Computed values

* chalcopyrite silver indium ditelluride: r²SCAN volume 34.1 Å3/atom; vs experimental value: volume 33.02 Å³/atom (diffraction)
* CaZnS2O8 (C2/m, #12): r²SCAN volume 12.3 Å3/atom
* Zn2CaCs2S4 (C2/m, #12), -1% uniaxial strain along [010]: GGA-PBEsol volume 25.5 Å3/atom
* CoFeV4O12 (P1): r2SCAN+U volume 13.5 Å3/atom
* Y12Ni6Pt (Im-3): r²SCAN volume 23.3 Å3/atom
* L12 Cu3Pd, +1.5% uniaxial strain along [110]: GGA-PBEsol volume 12.3 Å3/atom; vs experimental value: unstrained Cu3Pd (Pm-3m): volume 12.56 Å³/atom (diffraction)
* TlPr(SO4)2 (R-3): r²SCAN volume 15.8 Å3/atom
* SnGa (Pmmn, #59): r²SCAN volume 23.4 Å3/atom
* FeUAs (C2/m, #12): r²SCAN volume 18.3 Å3/atom
* Ra2Sn (Pnma): r²SCAN volume 48.7 Å3/atom
* TaVWMo3 (P21/m): r²SCAN volume 15.6 Å3/atom
* Sc5CS4 (C2/m, #12): r²SCAN volume 16.8 Å3/atom
* Al7Pd4La3 (C2/m, #12): r2SCAN+rVV10 volume 19.6 Å3/atom
* chalcopyrite copper gallium ditelluride: DFT-LDA volume 26.1 Å3/atom
* N2H6B2F8 (P-1, #2): r2SCAN+rVV10 volume 8.4 Å3/atom
* Ga3CuO5 (C2/m, #12): r2SCAN+U+rVV10 volume 10.7 Å3/atom
* Hf2S (dihafnium sulfide) (P6_3/mmc, #194), +1.2% biaxial strain in the (10-10) plane: mBEEF volume 19.2 Å3/atom
* YGe3 (Cmcm), +1% uniaxial strain along [010]: r2SCAN+D3(BJ)-ATM volume 20.5 Å3/atom
* Sc3P2 (Pnma, #62): r²SCAN volume 18.9 Å3/atom
* hexagonal zinc monoselenide, +1% biaxial strain in the (11-20) plane: DFT-LDA volume 22.5 Å3/atom; vs experimental value: unstrained ZnSe (P63mc): volume 22.39 Å³/atom (diffraction)
* V2KBr6 (P-31m, #162), spins ferromagnetic: GGA-PBEsol volume 30.5 Å3/atom
* Sc4AsTeSe3 (P-1, #2), P-1 order with 44% unlike pairs: PET-OMAD-S (machine-learned potential) volume 22.6 Å3/atom
* Ta6S (P-1, #2): r2SCAN+rVV10 volume 17.3 Å3/atom; vs experimental value: volume 17.26 Å³/atom (diffraction)
* Bi2TeSe5 (P-1, #2): r²SCAN volume 30.4 Å3/atom